Simulation summary

Compound; Space group; experimental value; Functional; Result
strontium molybdenum trioxide; P4/mmm; -; r²SCAN+U; B0 183 GPa
lanthanum(III) phosphate; P2_1/c; -; r2SCAN; maximum polar-mode LO frequency ωLO 1162 cm⁻¹
InCa2SbAs; P2_1/m; -; r²SCAN+rVV10; density of states at the Fermi level 0.16 per eV per atom
AuIr3LaB; P6/mmm; -; r2SCAN; "distance between the nearest iridium and boron atoms 2.17 Å; distance between the nearest iridium and gold atoms 2.78 Å; distance between the nearest lanthanum and iridium atoms 3.13 Å; distance between the nearest lanthanum and gold atoms 3.18 Å"
SrSi6N8(100)/barium zirconate (100) junction; -; -; r²SCAN+rVV10 with HSE06 band edges; "VBO (SrSi6N8 − BaZrO3) 0.60 eV; CBO (SrSi6N8 − BaZrO3) 0.36 eV"
Ta4Na2O11; R-3c; a = 6.209, c = 36.619 Å (natrotantite); revPBE+D3; "length of lattice vector a 6.229 Å; cell parameter along the c axis 36.747 Å"
alpha-SnS; Pnma; -; r2SCAN; lowest q = 0 optical phonon frequency ν_opt (minus sign if imaginary) 38.27 cm⁻¹
Co2Si; Fm-3m; -; LDA; lowest q = 0 optical phonon frequency ν_opt (minus sign if imaginary) 246.5 cm⁻¹
Tl2SnSe3; P-1; Tl2SnSe3 (Pnma): volume 29.10 Å³/atom (diffraction); PBEsol; mean atomic volume 29.3 Å³ per atom
GaInNSb; Pmn2_1; -; r²SCAN+rVV10+SOC; electronic DOS in a window of about ±0.2 eV centered on the Fermi energy 0.248 states/eV per atom
La2ZnRuO6; R-3; -; r2SCAN; B0 173 GPa
SrAg2GeS4; I222; -; r2SCAN; "average on-site IFC (Ag) 53 N/m; average on-site IFC (Sr) 43 N/m; average on-site IFC (Ge) 261 N/m; average on-site IFC (S) 122 N/m"
InNbF6; R-3m; -; r2SCAN; "Vzz(In) 2.15 ×10²¹ V/m²; quadrupole asymmetry parameter for indium 0.00; absolute value of eQV_zz/h at the indium nucleus 40.2 MHz; In NQR frequency ν_NQR (highest line) 6.70 MHz; Vzz(Nb) -1.90 ×10²¹ V/m²; quadrupole asymmetry parameter for niobium 0.00"
Ti3InSe6; R-3; -; r²SCAN+rVV10; interband ε2 averaged over 800–2500 nm 11
Ga2NbHf3; Cmmm; -; r2SCAN; B0 128 GPa
HfMoCN; P31m; -; r²SCAN+SOC; computed energy band gap 0.00 eV